Lithium
Electron affinity: 60 kJ/mol

Nitrogen
Electron affinity: no stable anion

Radon
Electron affinity: no stable anion

Chlorine
Electron affinity: 349 kJ/mol